Compound & Symmetry & System & Method & Result & experiment \\
\hline
Sr3FeRuO7 & I4mm & - & r2SCAN & ρ$_{calc}$ 5.67 g cm⁻³; E$_{hull}$ (compound itself excluded from the hull) 31 meV/atom; energy of cohesion 5.35 eV per atom; electronic DOS g(E$_F$) 0.18 per eV per atom & - \\
LiBaMnAs$_2$ & I$\bar{4}$m2 & double counting: fixed, kelvin: 600 & PBEsol+DMFT at 600 K with a fixed double counting, paramagnetic & E$_g$ (DMFT, paramagnetic) 0.0 eV; largest long-lived local moment of the paramagnet along a single axis from dynamical mean-field theory 3.7 μ_B; max. local √⟨m_z²⟩ (DMFT) 3.81 μ_B & - \\
Er$_3$Au$_3$Sb$_4$ & I$\bar{4}$3d & - & r2SCAN & ρ$_{calc}$ 11.03 g cm⁻³; E$_{hull}$ (compound itself excluded from the hull) -41 meV/atom & - \\
SbO$_2$F & I4/m & - & r²SCAN+rVV10 & ρ$_{calc}$ 5.08 g cm⁻³; energy of cohesion 4.09 eV per atom & - \\
MgRuAs & P4/nmm & - & r2SCAN & Drude plasma frequency calculated with r2SCAN 3.86 eV; r2SCAN resistivity of a square wire of width 8 nm at room temperature 69.1 μΩ-cm; phonon-limited resistivity at 77 K from the Ziman formula (r2SCAN) 13.71 μΩ-cm; phonon-limited (1/ρ)(dρ/dT) at room temperature 0.35 % per K; Drude mean free time of electrons at room temperature from the r2SCAN functional 4.3 fs; resistivity ratio of the least conductive to the most conductive direction at the r2SCAN level 3.65 & - \\
CoCrO$_4$ (cobalt(II) chromate) & Cmmm & - & r²SCAN+U & volume per atom 9.0 A^3/atom & CoCrO4 (Cmcm): volume = 11.92 Å³/atom (diffraction) \\
K$_4$Na$_{12}$Ba & P$\bar{6}$m2 & - & r2SCAN & ρ$_{calc}$ 1.14 g cm⁻³; energy of cohesion 1.05 eV per atom; electronic DOS g(E$_F$) 0.652 per eV per atom & - \\
LiMnNiSi & P4/nmm & - & r2SCAN & magnetic moment 0.00 μ_B/atom & - \\
YZrSb & I4/mmm & - & r²SCAN+rVV10 & ρ$_{calc}$ 6.65 g cm⁻³; E$_{hull}$ (compound itself excluded from the hull) 14 meV/atom; energy of cohesion 5.33 eV per atom; electronic DOS g(E$_F$) 0.93 per eV per atom & - \\
α-quartz beryllium fluoride & - & - & r2SCAN & G-modulus 25.4 GPa; Young's modulus E 56 GPa & - \\
BaHg$_2$Sn$_2$ & C2/m & - & r2SCAN & theoretical band gap E$_g$ 0.00 eV & - \\
Ba$_3$Mo$_2$O$_7$ & I4/mmm & - & PET-OMat-S (machine-learned potential) & G$_{VRH}$ 37.09 GPa; modulus of elasticity (Hill average) 99.96 GPa; elastic modulus C$_{11}$ 133.6 GPa; elastic modulus C$_{12}$ 110.3 GPa; elastic modulus C$_{13}$ 76.09 GPa; elastic modulus C$_{33}$ 193.3 GPa & - \\
PdAsSe & P213 & - & r2SCAN & theoretical band gap E$_g$ 0.00 eV & - \\
zinc-blende GaAs & F-43m & at 2 GPa & PBE0 & theoretical minimum direct energy gap 2.162 eV & GaAs (sphalerite, F-43m) at ambient pressure: band gap = 1.43 eV (at Γ) \\
Lu$_4$O$_5$S & P$\bar{3}$m1 & - & the Bethe-Salpeter equation (on r²SCAN's bands) & E$_b$^BSE (lowest singlet exciton) 0.299 eV & - \\
PaIrZn & Pnma & - & PBEsol & ρ$_{calc}$ 14.70 g cm⁻³; electronic DOS g(E$_F$) 0.89 per eV per atom & - \\
Lu2Ni3ZnSi4 & Ibam & - & PBE & formation energy from the elements -0.68 eV per atom & - \\
PtAg & P4/mmm & - & PBEsol & θ$_D$ from elastic constants 236.8 K & - \\
Sr$_2$CaHg$_2$ & I4/mmm & - & PBEsol & volume per atom 32.3 A^3/atom & - \\
Cs$_3$NiCoO$_5$ & P2$_1$/m & - & r2SCAN & formation energy from the elements -1.36 eV per atom & - \\
ordered Mo$_3$Si$_{0.5}$Ge$_{0.5}$ & Pm$\bar{3}$ & - & r2SCAN & volume per atom 14.9 A^3/atom & - \\
LiYNi$_2$As$_2$ & P$\bar{3}$m1 & - & r2SCAN & volume per atom 15.2 A^3/atom & - \\
Li$_2$MnSiO$_4$ (lithium manganese orthosilicate) & Cc & - & r²SCAN+U & magnetic moment 0.00 μ_B/atom & - \\
ordered Al$_{0.25}$In$_{0.75}$Sb & P$\bar{4}$3m & - & LDA & volume per atom 32.1 A^3/atom & - \\
B$_2$NP & P3m1 & - & PET-OMat-S (machine-learned potential) & elastic modulus C$_{44}$ 163.1 GPa; Poisson's ratio ν$_H$ in the Hill approximation 0.167; H$_V$ (empirical estimate) 27.11 GPa; speed of sound (longitudinal, polycrystalline) 11.96 km s⁻¹; S-wave velocity of the polycrystalline material 7.560 km s⁻¹; θ$_D$ from elastic constants 1199 K & - \\
LiTlSe2 & I-42d & - & PBEsol & theoretical band gap E$_g$ 0.85 eV & - \\
MnNiSbSe & P3m1 & - & r²SCAN+rVV10 & volume per atom 18.2 A^3/atom & - \\
TiRuCN & P3m1 & - & WC & volume per atom 9.9 A^3/atom & - \\
Y$_2$MgSe$_4$ & P2/m & - & r²SCAN+rVV10 & magnetic moment 0.00 μ_B/atom & - \\
LiZnN (lithium zinc nitride) & F$\bar{4}$3m & (111)-plane biaxial strain: -1.5% & PBEsol & E$_{strained}$ − E$_{unstrained}$ 3.780 meV/atom; direction-averaged in-plane stress σ$_{ip}$ (positive for tension) -4.069 GPa & - \\
Cs$_3$CuPdS$_4$ & Cmcm & - & r2SCAN & formation energy from the elements -0.92 eV per atom & - \\
Na$_4$ZnO$_3$ & P$\bar{1}$ & - & r2SCAN & ρ$_{calc}$ 3.00 g cm⁻³; E$_{hull}$ (compound itself excluded from the hull) 20 meV/atom; energy of cohesion 3.25 eV per atom & - \\